DFT results

r²SCAN run on La2Zr3O9 in P-1, No. 2 finished: formation energy = -3.76 eV/atom
r²SCAN run on 211 MAX phase V2AlC (remark: doubtful: it includes the strain energy of another functional's geometry) finished: formation energy = -0.60 eV/atom [experiment: formation enthalpy = -188.3 kJ/mol (298 K, from measured equilibrium temperature)]
r2SCAN+rVV10 run on Mg3PoSe2 in I-4m2, No. 119 finished: formation energy = -1.18 eV/atom
GGA-PBE run on LiScRuSn in F-43m, No. 216 finished: formation energy = -0.46 eV/atom
r2SCAN+rVV10 run on InTaS3I in P2, No. 3, without spin polarization finished: formation energy = -0.84 eV/atom
r²SCAN run on SrTeO3 in P1, No. 1, without spin polarization finished: formation energy = -2.06 eV/atom
r2SCAN+rVV10 run on C2N2Cl4 in P21/c, No. 14 finished: formation energy = 0.13 eV/atom
r²SCAN run on MgNb2N4 in Fd-3m, No. 227 finished: formation energy = -1.10 eV/atom
GGA-PBE run on ThGa in Pnma, No. 62 finished: formation energy = -0.52 eV/atom
LAK run on HgZnAs in F-43m, No. 216 finished: formation energy = 0.37 eV/atom
r2SCAN+rVV10 run on NbO2Cl in P21/m, No. 11 finished: formation energy = -2.52 eV/atom
r²SCAN run on Rb3PdH3 in P4/mmm, No. 123 finished: formation energy = -0.24 eV/atom
r²SCAN run on ErIr2In in P63/mmc, No. 194 finished: formation energy = -0.54 eV/atom
r²SCAN run on Mg3Au in Pmmn finished: formation energy = -0.37 eV/atom
r2SCAN+rVV10 run on CsBrO3 in R3m, No. 160 finished: formation energy = -0.75 eV/atom [experiment: formation enthalpy = -374.5 kJ/mol (single crystal, 298 K)]
r²SCAN run on Ca2CN in P-1 finished: formation energy = -0.65 eV/atom
r2SCAN+rVV10 run on Zr2AsS2 in R-3m, No. 166 finished: formation energy = -1.57 eV/atom
r²SCAN run on Pb3V2O8 in P-1, No. 2 finished: formation energy = -2.07 eV/atom [experiment: Pb3V2O8 (P21/c): formation enthalpy = -567.7 kcal/mol, or -1.894 eV/atom (powder, 298.15 K, from the elements, solution calorimetry)]
r²SCAN run on CaMgS2 in R-3m, no spin finished: formation energy = -2.04 eV/atom
GGA-PBE run on V3O5F in Pmn21, No. 31 finished: formation energy = -2.45 eV/atom
r2SCAN+rVV10 run on La4GeBr5 in C2/m, No. 12 finished: formation energy = -1.83 eV/atom
r²SCAN run on B2 ScRh in Pm-3m finished: formation energy = -1.07 eV/atom [experiment: formation enthalpy = -189 kJ/mol]
r²SCAN run on Ca2WH7 in C2/m, No. 12 finished: formation energy = -0.39 eV/atom
GGA-PBE run on RhBe4Ge in F-43m, No. 216 finished: formation energy = -0.25 eV/atom